Computed values

According to r²SCAN, AgPbY in P6̄2m has a mean Bader charge (Y) of 1.64 e, a mean Bader charge (Ag) of -0.47 e and a mean Bader charge (Pb) of -1.16 e.

According to r²SCAN, Ca2RhZn6 in P-3m1 has a reflectance (450 nm) of 64 %, a reflectance (550 nm) of 67 %, a reflectance (633 nm) of 69 % and a reflectance (650 nm) of 70 %.

At the r²SCAN level, La3Pd4Ge2 in C2/m shows a resistivity times mean free path along worst axis of 46.9 ×10⁻¹⁶ Ω m².

According to PBE0, AuSSrTe₂Y in Cmcm (on the lattice of SrLaAuSTe2) has a calculated smallest direct gap of 2.207 eV.

At the r2SCAN + SOC level, electron transport in AgHg₂InS₄ in Cm (remark: The undoped crystal's own electrons and holes change the coefficient by 10 μV/K or more up to 10¹⁸ per cm³ at 300 K, up to 10¹⁹ at 600 K and up to 10¹⁹ at 900 K, and the second set's often at heavier doping and lower temperature too. Those values hang on the gap, and on giving electrons and holes the same relaxation time. r2SCAN usually makes a gap too narrow. HSE06 gives these bands a gap of 0.68 eV) shows a Seebeck coefficient at 300 K (doping 1e+18 per cm³) of -120 μV/K and a Seebeck coefficient at 300 K (doping 1e+19 per cm³) of -58 μV/K.

According to BEEF-vdW, AuCrO₂ in R3̄m (remark: not the ground state) has a calculated band gap of 0.7 eV.

According to r2SCAN+U, paraelectric hexagonal MnO₃Y has a field gradient Vzz (Y) of 11.5 ×10²¹ V/m², a field gradient's asymmetry (Y) of 0.00, a field gradient Vzz (Mn) of -0.73 ×10²¹ V/m², a field gradient's asymmetry (Mn) of 0.12, a quadrupole coupling size (Mn) of 5.86 MHz and a highest NQR line (Mn) of 1.75 MHz.

According to r2SCAN with HSE06 band edges, a molybdenum dopant on a vanadium site (Mo_{V}) in O₈ScSe₂V in P2₁/c has a unpaired electrons (charge +1) of 0.00, a unpaired electrons (charge 0) of 1 and a unpaired electrons (charge -1) of 0.00.

According to GGA-PBEsol, ordered Mg₀.₄Cd₀.₄Hg₀.₂Te in Imm2 (+1.6% biaxial strain in the (100) plane, other dimensions held) (remark: without LO-TO splitting) has a top optical phonon of 238 cm⁻¹.

At the r²SCAN level, GaPd₅Te in P4/mmm shows a permittivity at 633 nm (ε1) of -13 and a permittivity at 633 nm (ε2) of 26.

At the r2SCAN with HSE06 band edges level, an oxygen vacancy (V_{O}) in O₅PRbTi in Pna2₁ (site 4a at 0.22 0.55 0.68, in the growth that favours it most) (remark: further charges may be stable) shows a formation energy with Fermi level in mid gap of -1.27 eV.

At the PBE0 level, an aluminum dopant on a zirconium site complexed with a tantalum dopant on a hafnium site (Al_{Zr}–Ta_{Hf}) in ordered Hf₀.₅Zr₀.₅O₂ in Pc (an ordered alloy) (remark: some electrons of Al_Zr–Ta_Hf(-4) may be the host's own; some electrons of Al_Zr–Ta_Hf(-5) may be the host's own; Al_Zr–Ta_Hf(-5) may not be converged) shows a transition level above valence band (-4/-5) of 5.87 eV.

According to r2SCAN+U, Mn₂O₄Zn in Cm has a gap slope with pressure of 2.6 meV/GPa, a calculated gap slope with log volume of -0.45 eV, a calculated least direct gap slope with log volume of 0.16 eV, a log moment slope with log volume of 0.25 and a hydrostatic bulk modulus of 171 GPa. When Mn2O4Zn (I41/amd) is measured, the bulk modulus is 197 GPa.

At the GGA-PBEsol level, Co8N in Fm-3m shows an electron phonon coupling lambda (carriers by spin, minority) of 0.52 and a transport electron phonon coupling (carriers by spin, minority) of 0.52.

At the r²SCAN level, Ag₂Au₉Ba in R3̄m shows a permittivity at 633 nm (ε1) of -8.2 and a permittivity at 633 nm (ε2) of 14.

According to r2SCAN+rVV10, MgSn5Te6 in C2/m has a bulk over shear modulus of 1.65, a longitudinal sound speed of 3.69 km/s, a transverse sound speed of 2.14 km/s, a mean sound speed of 2.37 km/s, a Debye temperature of 225 K and a minimum lattice thermal conductivity of 0.45 W/(m K).

At the r2SCAN+SOC level, Al₃Si₃Y₂ in Pmmm (on the lattice of Y2Ga3Al3) shows a calculated band gap of 0.0 eV.

According to PET-OMat-S (machine-learned potential), Al₂SiTe in I4̄2d (+0.75% shear strain between [001] and [100]) has a lowest optical phonon at the zone centre (negative if imaginary) of 72.47 cm⁻¹.

At the r²SCAN level, Li₂S₄SiZn in I4̄ shows a shear modulus (Hill average) of 23.45 GPa, a Young's modulus (Hill average) of 60.55 GPa, an elastic constant C11 of 71.65 GPa, an elastic constant C12 of 29.08 GPa and an elastic constant C13 of 42.17 GPa.

According to r2SCAN+rVV10 shifted to the HSE06 gap, Br₈Na₂Sr₃ in C2/m has an onset of direct absorption at 1 per μm of 5.66 eV, a calculated onset above band gap of 0.11 eV, an onset of direct absorption at 10 per μm of 6.38 eV, a direct absorption at 589 nm of 0.00 per μm and an efficiency of an ideal solar cell 0.5 μm thick by direct absorption of 0.0 %.

At the r2SCAN+rVV10 level, amorphous Si76Ca24 oxynitride with 18% N (remark: a learned potential made the glass) shows a Cahill-Pohl minimum thermal conductivity at 300 K of 1.1 W/(m K), a Cahill-Pohl minimum thermal conductivity at high temperature of 1.3 W/(m K), a longitudinal speed of sound of 6.30 km/s and a transverse speed of sound of 3.50 km/s.

According to r²SCAN, eitelite C₂MgNa₂O₆ has an electronic permittivity of 2.41, an ionic permittivity of 4.31, a refractive index of 1.55, a birefringence of 0.149, a reflectance below the gap of 0.047 and an electronic polarisability of 8.71 Å³ per formula unit. In experiments on it, the refractive index is 1.605 (at 589 nm, in the basal plane).

According to r2SCAN+rVV10, BeMgS₃Zn in Pmn2₁ has an energy of formation of -1.2 eV per atom.

At the r²SCAN level, Rb3Cu8Se6 in C2/m shows a mean Bader basin volume (Rb) of 27.2 Å³, a mean Bader basin volume (Cu) of 13.4 Å³ and a mean Bader basin volume (Se) of 28.7 Å³.

At the r²SCAN level, PdPt7Bi2Sb2 in I4/mmm shows an interband ε2 (0.5 eV) of 97, an interband ε2 (0.75 eV) of 50, an interband ε2 (1 eV) of 39, an interband ε2 (1.25 eV) of 40, an interband ε2 (1.5 eV) of 32 and an interband ε2 (2 eV) of 18.

According to r²SCAN, O₃Y₂ in R3̄c (at 600 K) has a cubic forces at classical thermal displacements percent of harmonic of 21, a four phonon percent of heat carrying phonons scattering of 6 and a tunnelling percent of conductivity of 8.

According to r²SCAN, Au₃Nb₁₃ in Amm2 has a plasma frequency of 3.72 eV, a rms Fermi velocity of 3.61 ×10⁵ m/s, a resistivity times mean free path of 13.7 ×10⁻¹⁶ Ω m², a lowest plasma frequency of 3.54 eV, a highest plasma frequency of 3.84 eV and a resistivity times mean free path along best axis of 12.8 ×10⁻¹⁶ Ω m².

According to r²SCAN, NaO₆PbTi₂ in C2/c has a field gradient Vzz (Ti) of 2.52 ×10²¹ V/m², a field gradient's asymmetry (Ti) of 0.87, a quadrupole coupling size (Ti) of 15.1 MHz and a highest NQR line (Ti) of 2.97 MHz.

According to r2SCAN+rVV10, Pd₃Sn(110) on a gallium phosphide (110) substrate has a shortest distance across of 2.29 Å and an interface dipole of -0.38 eV.

According to r²SCAN, Ni₂Pt₈Rh in P1̄ has a field gradient Vzz (Ni) of 1.70 ×10²¹ V/m², a field gradient's asymmetry (Ni) of 0.85, a quadrupole coupling size (Ni) of 6.68 MHz, a highest NQR line (Ni) of 3.72 MHz and a field gradient Vzz (Rh) of 1.49 ×10²¹ V/m².

At the HSE level, AlPSeTe₃ in P1 shows a calculated smallest direct gap of 1.324 eV.

According to r2SCAN+U, CdO₁₀P₂V₂ in Fdd2 has a mean Bader charge (Cd) of 1.48 e, a mean Bader charge (V) of 2.23 e, a mean Bader charge (P) of 3.88 e and a mean Bader charge (O) of -1.37 e.